Compound & Space group & Case & experimental value & Method & Mean atomic volume [A^3/atom] \\
\hline
Na2FeAlMo2O10 & P-1 & - & - & r2SCAN+U & 11 \\
monoclinic NiP$_2$V$_3$ & Pm, #6 & - & - & r²SCAN & 12 \\
orthorhombic GeS$_2$Sc$_2$Te$_2$ & Imm2, #44 & - & - & PET-OMAD-S (machine-learned potential) & 24 \\
monoclinic Sm₂SiO₄Te & - & - & volume 16.62 Å³/atom (diffraction) & r²SCAN & 17 \\
monoclinic GeSc$_7$SnTe$_2$ & Cm, #8 & - & - & r²SCAN & 23 \\
rhombohedral C$_2$CdMgN$_4$ & R$\bar{3}$m, #166 & 1 + 1 superlattice & - & PET-OMat-S (machine-learned potential) & 13 \\
rhombohedral Mg$_2$Pb$_5$Se$_2$Te$_5$ & R3m, #160 & +0.5% biaxial strain in the (0001) plane & - & GFN1-xTB (tight binding) & 27 \\
rhombohedral Bi$_2$CaS$_4$ & R$\bar{3}$m, #166 & - & - & r2SCAN+D3(BJ) & 25 \\
cubic CoCr$_2$ & Fd$\bar{3}$m, #227 & -1% biaxial strain in the (111) plane & - & PET-MAD-S 1.6 (machine-learned potential) & 11 \\
triclinic C$_{14}$H$_{16}$N$_6$NiO$_4$S$_2$ & P$\bar{1}$, #2 & - & volume 11.07 Å³/atom (123 K, diffraction) & r2SCAN+rVV10 & 10 \\
tetragonal CdNiPdSc & P4/nmm, #129 & - & - & r²SCAN & 16 \\
cubic potassium hexachloromanganate(II) & Im$\bar{3}$m, #229 & - & - & r2SCAN+U+rVV10 & 31 \\
tetragonal Al$_2$IrNi$_4$Ti & I4/mmm, #139 & - & - & r²SCAN & 12 \\
tetragonal Ni$_2$PdZr & P4/mmm, #123 & - & - & r²SCAN & 14 \\
YAsV2O8 & I-4m2 & - & - & HSE & 13 \\
cubic AlCu$_7$ & Fm$\bar{3}$m, #225 & - & - & r²SCAN & 12 \\